Cs2C2O4 [P21/c] by r2SCAN meta-GGA => strongest IR peak position 1570 cm-1, integrated IR intensity (strongest peak) 1194 km/mol, combined IR intensity of all vibrational modes 3378 km/mol, highest polar longitudinal optical phonon frequency 1623 cm-1
intermetallic ScMgZrZn [#99] by r2SCAN meta-GGA => avg. spin mag. moment per Zr (own + induced) 0.46 Bohr magnetons
intermetallic Ca2RhCu3 [#166], single magnesium impurity atom by r2SCAN meta-GGA (remark: it replaces Ca) => solution enthalpy at the solid solubility limit 0.06 eV, solute misfit volume -7.3 Å³ per solute atom
ordered In0.5Al0.5P [#115], -3% isotropic strain within the (100) plane by PET-MAD-S 1.6 (machine-learned potential) => volume per atom 22.1 Å3/atom
CaAgO2 (calcium silver oxide) [#51] by r2SCAN meta-GGA => shortest Ag–O bond length 2.11 angstrom, shortest Ca–O bond length 2.32 angstrom
Ca2ScWO6 [P21/c], (010) surface, ending in O over O and Ca by r²SCAN+U => surface energy 1.39 J m⁻²
Sr2ZnAs2 (strontium zinc arsenide) [#36], hole transport by HSE06+SOC => maximum power factor per unit relaxation time (PF/τ) for Seebeck magnitudes ≥ 100 μV/K at 300 K 3.8 ×10¹⁰ W/(m K² s)
Fe14CoGe (iron cobalt germanide) [#65] by r2SCAN meta-GGA => cobalt electric field gradient (Vzz) 6.28 ×10²¹ V/m², electric field gradient asymmetry η at the cobalt nucleus 0.16, magnitude of the Co quadrupole coupling constant 63.8 MHz, highest-frequency Co NQR line 13.6 MHz, germanium electric field gradient (Vzz) -2.00 ×10²¹ V/m², electric field gradient asymmetry η at the germanium nucleus 0.83
NaCrPu2N4 (sodium chromium plutonium nitride) [#63] by r2SCAN meta-GGA => net magnetization 1.05 T, spin polarization at the Fermi level 100 %
AlScInN3 [P2/m] by DFT (PBEsol) => wavenumber of the lowest-lying optical phonon at the Brillouin zone centre (negative if imaginary) 120.9 cm-1, ⟨ε∞⟩ 8.388, directionally averaged long-wavelength refractive index 2.896
Tl3TaS4 (thallium tantalum sulfide) [#217] by r²SCAN+D4 => volume per atom 29.1 Å3/atom [measured: volume = 28.20 Å³/atom (diffraction)]
CrRhCl6 (chromium rhodium chloride) [#5] by r²SCAN+U+rVV10 => net magnetization 0.20 T
Li4ScSbO6 [#5] by r2SCAN meta-GGA => E_hull 8 meV/atom, cohesive energy 4.92 eV per atom, ρ_calc 4.13 g/cm^3, ΔHf (incl. SOC) -2.419 eV per atom
LuTc4Ge2 (lutetium technetium germanide) [#65] by r2SCAN meta-GGA => wavelength at the reflectance minimum 690 nm, reflectivity at the dip wavelength 47 %
Sr5O4 [I4/m] by r²SCAN shifted to the HSE06 gap => refractive index extrapolated to infinite wavelength 2.30, high-frequency dielectric constant 5.31, optical constant n at 589 nm 2.74, birefringence in the long-wavelength limit 0.171, birefringence at 589 nm 1.892, direct optical absorption onset E_onset at 1 μm⁻¹ 1.46 eV
vacancy-ordered double perovskite cesium zirconium bromide by HSE06+BSE => lowest direct exciton binding energy 1.588 eV, lowest bright exciton energy 2.694 eV
amorphous ZnZrWGaOx (Zn:Zr:W:Ga = 57:27:10:6) by r²SCAN+rVV10 (remark: a learned potential made the glass) => volumetric mass density 5.781 g/cm^3, modulus of elasticity 101.140 GPa, average cation CN 5.062, mean bond length ⟨d⟩ 2.021 angstrom, energy of formation -2.367 eV per atom
C9H10NO12Pr [P-1] by r²SCAN+rVV10 => elastic modulus c44 13.9 GPa, elastic modulus c55 31.9 GPa, elastic modulus c66 14.8 GPa, elastic modulus c14 1.0 GPa, elastic modulus c15 -7.6 GPa, elastic modulus c16 -1.4 GPa
Sn3SeS3 [#11] by HSE06+SOC => undoped conductivity σ divided by scattering time τ at 300 K 0.039 ×10¹⁸ per Ω m s, undoped conductivity σ divided by scattering time τ at 600 K 0.58 ×10¹⁸ per Ω m s, undoped conductivity σ divided by scattering time τ at 900 K 1.9 ×10¹⁸ per Ω m s
CsSn2Br5 (cesium tin bromide) [#140], (110) surface plane by r²SCAN+rVV10 => surface energy 0.21 J m⁻²
inverse perovskite Ti3AlN, Ti 2p photoelectron line, reference: titanium, in space group 194 by r2SCAN meta-GGA => BE relative to EF 453.92 eV, XPS binding energy shift 0.12 eV, core-level shift excluding final-state screening 0.19 eV, final-state contribution to the CLS -0.07 eV
BaGeTeO6 [#188], Te_{i}, in the growth limit that most favours this defect by r²SCAN with HSE06 band edges => formation energy ΔEf with the Fermi level at the center of the bandgap 2.98 eV
CsRbInBr3 (cesium rubidium indium bromide) [#65] by r²SCAN+rVV10 => electron effective mass along the c axis 0.47 m_e, electron effective mass along the a axis 0.60 m_e
Ca4GeN4 [#14] by r2SCAN meta-GGA => averaged Ca self-IFC 130 N/m, averaged Ge self-IFC 376 N/m, averaged N self-IFC 175 N/m
amorphous Si51La30Zr19 oxynitride with 35% N by r²SCAN+rVV10 (remark: a learned potential made the glass; this method failed its lab check; its conductivities tend to be low) => Allen-Feldman thermal conductivity at 300 K 0.726 W/(m K), Dth at 300 K 0.352 mm²/s
L12 ScPt3 [#221] by AM05 => ΔEf -1.05 eV per atom [measured: formation enthalpy = -380 kJ/mol]
Mg2Nb2O7 (magnesium niobium oxide) [#12], mobile electrons by HSE06+SOC => thermopower S with 1e+18 carriers/cm³ at 300 K -599 μV/K, thermopower S with 1e+19 carriers/cm³ at 300 K -402 μV/K, thermopower S with 1e+20 carriers/cm³ at 300 K -212 μV/K, thermopower S with 1e+21 carriers/cm³ at 300 K -69 μV/K
Y3NiAlS7 (yttrium nickel aluminum sulfide) [#173] by HSE06 hybrid DFT => calculated lowest direct bandgap 3.02 eV
P-6m2 MoC(10-10) on Pnma ZrGe(001) by r²SCAN+rVV10 => interfacial work of separation 2.88 J m⁻², minimum atom–atom distance between film and substrate 2.00 angstrom, work function difference (film minus the substrate) 1.56 eV
Ca2Pt2Si (calcium platinum silicide) [#15] by r2SCAN meta-GGA => 400–700 nm absorption cross section per volume of a sphere in water in the small-particle limit 20 μm²/μm³, 700–1350 nm absorption cross section per volume of a sphere in water in the small-particle limit 5.1 μm²/μm³
CaSb2Te4 [R-3m] by r²SCAN+rVV10 => K/μ 1.61, compressional wave velocity 3.21 km s⁻¹, speed of sound (transverse waves) 1.87 km s⁻¹, average sound velocity 2.07 km s⁻¹, ΘD 192 K, minimum lattice thermal conductivity 0.38 W/(m K)
monoclinic indium monoselenide [#12], Sb_{Se}, in the growth limit that most favours this defect by r²SCAN+rVV10 with HSE06 band edges (remark: further charges may be stable) => formation energy ΔEf with the Fermi level at the center of the bandgap 0.91 eV